Within r2SCAN+rVV10, wurtzite CdSe in P6_3mc is found to have an energy spacing of the two uppermost valence bands of 0.00 eV.
BaAl2Si2O8 in P-3 was studied in HSE06, where its calculated electronic band gap equals 6.7 eV.
The 119Sn nuclear gamma resonance (NGR) spectrum of Ca2RuPdSn4 in Amm2 was studied in r²SCAN, where its ⟨δ⟩ relative to CaSnO3 or SnO2 equals 1.90 mm/s.
Sr2IrSi in R3m was studied in r2SCAN+rVV10, where its average formation energy E_f for a vacancy set equals 1.42 eV.
Within r²SCAN, Rb2CaH4 in I4/mmm is found to have a static dielectric constant κ of 8.
Within r2SCAN+rVV10, rhombohedral Bi2Te3 in R-3m is found to have a calculated E_g (freestanding monolayer) of 1.30 eV.
Within SCAN, Cu2CdGeTe4 in I-42m (remark: doubtful: it includes the strain energy of another functional's geometry) is found to have a formation energy of -0.2 eV/atom.
Sr2CaIrSe6 in P2_1/c was studied in LDA (remark: doubtful: it includes the strain energy of another functional's geometry), where its formation energy equals -1.1 eV/atom.
Within MACE-MPA-0+D3(BJ) (machine-learned potential), LaLuTa2N4O2 in Fmm2 is found to have a formation energy of -2.1 eV/atom.
AgSbSe in Pnma was studied in r²SCAN, where its mass per unit volume equals 5.794 g/cm³, its average nearest-neighbor distance equals 2.596 Å, its unit cell dimension a equals 12.83 Å, its cell length b equals 4.333 Å, its lattice constant c equals 6.366 Å and its average nearest-neighbor distance around Se (CN = 4) equals 2.629 Å.
Experimentally, CuCrO2 (R-3m) has a bulk modulus of 156 GPa (3-layer polytype, powder, synchrotron XRD in diamond anvil cell). 3R-CuCrO2 was studied in PBE, Reuss's bound, as under hydrostatic pressure, where its bulk modulus B equals 133 GPa.
Within r²SCAN, a (103) slab of HoPd2Ge2 in I4/mmm (Pd termination above Ge) is found to have a directionally averaged tensile surface stress of 1.6 N/m.